DFT results

r2SCAN+rVV10 predicts that the (0001) surface of Ba₃Al₂Si₂H₂ (space group R3̄m) has a surface energy of 0.4 J/m². VASP (PBE+U) gives Sr-doped Al₂₇Ga₆In₃N₃₆ a level above the valence edge of 1.248 eV, a log10 of the hole capture coefficient of -8.59 cm³/s, a DLTS peak temperature of 617 K and a radiative electron capture coefficient of 0.0446 10⁻¹³ cm³/s. PET-OMAD-S (machine-learned potential) predicts that ordered Al₀.₅Ga₀.₅P (space group P4̄m2) (remark: without LO-TO splitting) has a highest zone-center phonon frequency of 426 cm⁻¹. DFT-PBEsol predicts that NiRhAl₂ (space group P4/mmm) has a lowest optical phonon at the zone centre (negative if imaginary) of 119.9 cm⁻¹. DFT-r2SCAN gives neptunium tetrafluoride (space group Pm3̄m) a calculated least direct gap of 1.51 eV. EAM (force field) predicts that CoCuAl3 (space group P3m1) has an elastic constant C44 of 21.25 GPa, a Poisson's ratio (Hill average) of 0.416, a longitudinal speed of sound in a polycrystal of 5.079 km/s, a transverse speed of sound in a polycrystal of 1.923 km/s and an elastic Debye temperature of 259.1 K. DFT-r2SCAN gives the (001) surface of Sc2CO (space group I41/amd) a surface energy of 1.3 J/m². DFT-r2SCAN predicts that fluorite-type CuAl2 (space group Fm-3m) has a net magnetic moment of 0.0 μB per atom. DFT-r2SCAN predicts that SiTe₄ (space group P4̄) has a density of 4.86 g/cm³, an energy above competing phases of 94 meV/atom and a cohesive energy of 2.72 eV/atom. DFT-r2SCAN predicts that Li₈Bi₂O₇ (space group Cm) has a calculated least direct gap of 3.38 eV. EAM (force field) predicts that TaW₂ (space group Fmmm) (+1.5% uniaxial strain along [010]) has an energy relative to the unstrained cell of 3.786 meV/atom and a uniaxial stress, positive in tension of 4.939 GPa. DFT-r2SCAN gives VMoH₃ (space group P4/nmm) a density of 6.45 g/cm³, a cohesive energy of 3.60 eV/atom and a states at Fermi level of 0.327 per eV per atom. DFT-r2SCAN gives RaPH (space group P4/nmm) a volume of 24 Å³ per atom. Boltzmann equation in PET-OMAD, on a structure that the potential relaxed and DFT didn't predicts that chalcopyrite AgGaS2 (space group I-42d) (temperature: 300) has a mean lattice thermal conductivity at 300 K by the Boltzmann equation in a learned potential of 1.50 W/(m K), a lattice thermal conductivity in its best direction at 300 K by the Boltzmann equation in a learned potential of 1.56 W/(m K), a lattice thermal conductivity in its worst direction at 300 K by the Boltzmann equation in a learned potential of 1.47 W/(m K), a ratio of the best direction's lattice thermal conductivity to the worst's at 300 K by the Boltzmann equation in a learned potential of 1.06, a mean lattice thermal conductivity with one isotope of each element at 300 K by the Boltzmann equation in a learned potential of 1.51 W/(m K) and a mean width of the phonons, as a share of their frequency, at 300 K by the Boltzmann equation in a learned potential of 2.8 %. In experiments on it, the thermal conductivity is 1.4 W/(m K) (chalcopyrite). DFT-PBEsol gives α-beryllium sulfate a volume of 12 Å³ per atom. In experiments on it, the volume is 11.59 Å³/atom (diffraction). DFT-HSE06 predicts that GaBAs₂ (space group R3m) has a calculated smallest direct gap of 1.005 eV. DFT-PBEsol predicts that GaAlN2 (space group P4/nmm) has a lowest optical phonon at the zone centre (negative if imaginary) of 157.2 cm⁻¹, a mean lattice thermal conductivity at 300 K of 17.46 W/(m K), a lattice thermal conductivity across the c axis at 300 K of 19.28 W/(m K), a lattice thermal conductivity along the c axis at 300 K of 13.82 W/(m K) and a mean lattice thermal conductivity at 300 K with a single isotope of each element of 17.54 W/(m K). DD-RSH-CAM with spin-orbit coupling gives silver aluminum selenide (space group P4̄m2) a calculated excess of the least direct gap over the band gap by DD-RSH-CAM of 0.00 eV. r2SCAN+rVV10 predicts that Ag2SiO3 (space group P212121) has a formation energy of -1.6 eV per atom. PET-OMAD-S (machine-learned potential) predicts that Mg4AgAu3Sb4 (space group P-43m) has a volume of 22 Å³ per atom. r2SCAN+rVV10 gives SbAsO₄ (space group P2₁/m) a density of 4.94 g/cm³, an energy above competing phases of 30 meV/atom and a cohesive energy of 4.29 eV/atom. DFT-r2SCAN gives the (001) surface of VNbSe4 (space group P21/c) (8.6 Å film) (remark: doubtful) a work function of 5.2 eV. PBE0 gives KAsF6 (space group Fm-3m) a calculated least direct gap of 9.23 eV, a density of 2.22 g/cm³ and an energy above competing phases of -234 meV/atom. DFT-r2SCAN predicts that Ti₃Nb₂Ge₃ (space group P3) has a formation energy of -0.6 eV per atom. the Bethe-Salpeter equation (on r2SCAN's bands) gives Y2O2(O2) (space group C2/m) (gap: G0W0) a binding energy of the lowest singlet exciton by the Bethe-Salpeter equation of 2.022 eV, a height of the first bright exciton above the lowest singlet of 0.000 meV, a separation of the lowest singlet from the first that isn't dark of 0.000 meV, a total oscillator strength of the first bright exciton of 0.16 per nm³, a best-polarised oscillator strength of the first bright exciton of 0.5 per nm³ and a height of the lowest singlet exciton above the lowest triplet of 1101.9 meV. DFT-PBEsol predicts that Al₂GaP₂As (space group I4̄m2) has a transverse speed of sound in a polycrystal of 3.645 km/s and an elastic Debye temperature of 436.5 K. DFT-r2SCAN gives KCuTiS₃ (space group Pnma) a formation energy of -1.3 eV per atom. DFT-r2SCAN predicts that Br_S (3-fold site) in a sheet of bismuth sulfide (1 in 18) (remark: doubtful) has a substitution energy of 0.1 eV. MACE-MPA-0 (machine-learned potential) gives Ga₂InAs₂Sb (space group I4̄m2) a lowest optical phonon at the zone centre (negative if imaginary) of 57.86 cm⁻¹. vdW-DF-cx predicts that LuBi₂O₄I (space group P4/mmm) has a formation energy of -2.0 eV per atom. DFT-r2SCAN predicts that calcium sulfate (space group P3₁21) (no spin) has a density of 3.01 g/cm³ and a cohesive energy of 5.08 eV/atom. Experimentally, CaSO4 (Cmcm) has a cohesive energy of 2887.8 kJ/mol (298.15 K, enthalpy of atomisation at 298 K). Experimentally, CaSO4 (anhydrite, Cmcm) has a density of 2.963 g/cm³ (single crystal, 298 K). DFT-HSE06 predicts that SrPbRu₂O₆ (space group Pmma) (Pmma order with 33% unlike pairs) has a calculated band gap of 0.0 eV.